{"compound": "thorium nitride iodide (ThNI)", "space_group": "P4/nmm", "method": "r2SCAN+rVV10", "lowest optical vibration at Γ [cm⁻¹]": 63, "highest vibration at Γ, with the longitudinal shift [cm⁻¹]": 619, "lowest polar vibration [cm⁻¹]": 63, "static birefringence": 2.02}
{"compound": "AgClF4", "space_group": "I4/mcm", "method": "r²SCAN", "net magnetic moment [μB per atom]": 0.00}
{"compound": "Lu2Ni2Sn", "space_group": "Immm", "method": "r²SCAN", "net magnetic moment [μB per atom]": 0.00}
{"compound": "K2HgI2F2", "space_group": "I4/mmm", "method": "optB86b-vdW", "density [g/cm³]": 4.86, "energy above competing phases [meV/atom]": 86}
{"compound": "NaNCO", "space_group": "R3m", "system": "at 2 GPa", "method": "PBEsol", "lowest optical phonon at the zone centre (negative if imaginary) [cm⁻¹]": 136.9}
{"compound": "B1 silver(I) bromide", "method": "PBE", "bulk modulus [GPa]": 39, "lab value": "bulk modulus 40.5 GPa (300 K)"}
{"compound": "C4H6S6", "space_group": "C2", "method": "r2SCAN+D4", "net magnetic moment [μB per atom]": 0.00}
{"compound": "TiWN", "space_group": "P3m1", "method": "r²SCAN", "elastic constant C13 [GPa]": 197.4, "elastic constant C33 [GPa]": 463.5, "elastic constant C44 [GPa]": 124.1, "Drude plasma energy (mean over directions) [eV]": 5.541, "Drude plasma energy (in the basal plane) [eV]": 5.380, "Drude plasma energy (along c) [eV]": 5.850}
{"compound": "antifluorite Li2S", "space_group": "Fm-3m", "system": "+3% biaxial strain in the (110) plane", "method": "rev-vdW-DF2", "remark": "without LO-TO splitting", "highest zone-center phonon frequency [cm⁻¹]": 373, "lab value": "unstrained Li2S (Fm-3m): highest zone-centre phonon 373 cm⁻¹ (powder, Raman spectroscopy)"}
{"compound": "Nd3Cu4Ge4", "space_group": "Immm", "system": "(121) slab", "method": "r²SCAN", "surface energy [J/m²]": 1.19}
{"compound": "Ba2CrMnO6", "space_group": "P-3m1", "method": "PET-OMat-S (machine-learned potential)", "lowest optical phonon at the zone centre (negative if imaginary) [cm⁻¹]": -30.67}
{"compound": "Sr(BF4)2", "space_group": "I4/m", "method": "HSE06", "computed band gap [eV]": 10.21}
{"compound": "LiPrCl4", "space_group": "P-6", "system": "temperature: 300", "method": "PET-OMat, anharmonic (SCPH), at 300 K, on a structure that the potential relaxed and DFT didn't", "volume at 300 K by SCPH in a learned potential [Å³ per atom]": 23.70}
{"compound": "Cs2LiAlCl6", "space_group": "Fm-3m", "method": "r2SCAN+rVV10", "net magnetic moment [μB per atom]": 0.00}
{"compound": "Rb2LuInF6", "space_group": "R-3", "method": "r2SCAN+rVV10", "formation energy [eV per atom]": -3.29}
{"compound": "cesium hexafluoroantimonate (CsSbF6)", "space_group": "R-3", "method": "PW91", "computed smallest direct gap [eV]": 4.433}
{"compound": "γ-cuprous bromide", "space_group": "F-43m", "method": "a calculation of effective masses (r2SCAN on HSE06's structure, without spin-orbit coupling)", "hole mass in the lightest direction [mₑ]": 1.43, "hole mass in the heaviest direction [mₑ]": 1.43, "holes' distance to the next band at their edge [eV]": 0.00, "electrons' least distance to the next band, among the states near their edge [eV]": 5.00, "holes' least distance to the next band, among the states near their edge [eV]": 0.00, "mean mass of the heavier carrier in r2SCAN [mₑ]": 1.43, "lab value": "hole mass 1.4 m_e (weighted average)"}
{"compound": "YZn2Ge2", "space_group": "I4/mmm", "method": "r²SCAN", "width of the hyperbolic range of photon energy [eV]": 0.00, "chroma C*": 1, "lightness L*": 81, "redness a*": -1, "yellowness b*": 0.00, "least plasma energy over polarisations [eV]": 4.98}
{"compound": "PrPt3B", "space_group": "P4mm", "method": "r²SCAN", "formation energy [eV per atom]": -0.95}
{"compound": "rhodium monoboride (RhB)", "space_group": "Fm-3m", "method": "r²SCAN", "density [g/cm³]": 9.03, "cohesive energy [eV/atom]": 5.86, "states at Fermi level [per eV per atom]": 0.15}
{"compound": "Cu2GaBSe4", "space_group": "I-4", "method": "HSE06", "volume [Å³ per atom]": 19.5}
{"compound": "AgCuSn", "space_group": "I4/mmm", "method": "LDA", "density of states within about 0.4 eV of the Fermi level [states/eV per atom]": 0.336}
{"compound": "indium monosulfide (InS)", "space_group": "I4/mcm", "method": "PBEsol", "volume [Å³ per atom]": 24.2, "lab value": "InS (Pnnm): volume 23.29 Å³/atom (diffraction)"}
{"compound": "Co2Ni", "space_group": "R-3m", "method": "r²SCAN", "density [g/cm³]": 9.20, "energy above competing phases [meV/atom]": 10, "cohesive energy [eV/atom]": 4.71, "states at Fermi level [per eV per atom]": 0.59}